{"formula": "YHfF7", "sg": "Cmcm", "xc": "DFT (r2SCAN)", "V/N [A^3/atom]": 15}
{"formula": "La2Ir3Si2", "sg": "Amm2", "xc": "DFT-PBE", "V/N [A^3/atom]": 20}
{"formula": "LuYAl2O6", "sg": "P21/m", "xc": "DD-r2SCANH with spin-orbit coupling", "theoretical E_g [eV]": 8.9}
{"formula": "LaEu3Rh2Si6", "sg": "P6/mmm", "xc": "DFT (r2SCAN)", "density [g/cc]": 6.31, "energy relative to competing phases [meV per atom]": 36, "E_coh [eV per atom]": 4.93, "total DOS at the Fermi energy [per eV per atom]": 0.85}
{"formula": "Ac2MgSb4", "sg": "Pccm", "xc": "r2SCAN+rVV10", "net magnetic moment μ [μB/atom]": 0.0}
{"formula": "zinc-blende BAs", "case": "-0.75% uniaxial strain along [110]", "xc": "DFT-PBEsol", "remark": "without LO-TO splitting", "highest Γ-point phonon frequency [cm^-1]": 699, "experiment": "unstrained BAs (zinc blende, F-43m): highest zone-centre phonon = 698 cm⁻¹ (single crystal, 294 K, Raman spectroscopy)"}
{"formula": "RbAgTe", "sg": "I41md", "xc": "r2SCAN+rVV10", "formation energy from the elements [eV per atom]": -0.7}
{"formula": "CuZn3SbO6", "sg": "R-3c", "xc": "MACE-MPA-0 (machine-learned potential)", "wavenumber of the lowest-lying optical phonon at the Brillouin zone centre (negative if imaginary) [cm^-1]": -117.5}
{"formula": "GaBNAs", "sg": "P-6m2", "case": "+1% biaxial strain in the (0001) plane, other dimensions held", "xc": "DFT (LDA)", "ΔE vs. the undeformed cell [meV per atom]": 5.122, "mean in-plane stress (negative in compression) [GPa]": 5.313}
{"formula": "CsCu2Cl3", "sg": "Cmcm", "xc": "r2SCAN+rVV10", "density [g/cc]": 4.15, "energy relative to competing phases [meV per atom]": 31, "E_coh [eV per atom]": 3.37}
{"formula": "RbIrS2", "sg": "R3m", "xc": "DFT (r2SCAN)", "density [g/cc]": 6.68, "energy relative to competing phases [meV per atom]": 6, "E_coh [eV per atom]": 4.28}
{"formula": "HfGeO4", "sg": "C2/m", "xc": "LDA+U", "theoretical minimum vertical band gap [eV]": 3.833}
{"formula": "PbSn3Te4", "sg": "Pm-3m", "xc": "HSE06 with spin-orbit coupling", "HSE06 band gap including spin–orbit coupling [eV]": 0.00, "E_inv (HSE06, negative for inverted bands) [eV]": -0.44, "topologically nontrivial band gap calculated with HSE06 [eV]": 0.00}
{"formula": "LiNiRhGa4", "sg": "P4/mmm", "xc": "DFT (r2SCAN)", "V/N [A^3/atom]": 14}
{"formula": "SrAlGeH", "sg": "P3m1", "xc": "DFT-PBE", "m_h* (harmonic average over directions) [m₀]": 0.227}
{"formula": "purple plague (AuAl2)", "xc": "PET-OMAD-S (machine-learned potential)", "V/N [A^3/atom]": 18, "experiment": "volume = 18.00 Å³/atom (diffraction)"}